[SevenNet-0 (machine-learned potential)] PtNi (Pm-3m, cubic) (remark: without LO-TO splitting): highest-frequency Γ mode without LO–TO splitting = 177 1/cm
[PET-MAD-S 1.6 (machine-learned potential)] SiS2 (Fd-3m, cubic): mean atomic volume = 38 Å3/atom [observed: SiS2 (I-42d): volume 21.34 Å³/atom (diffraction)]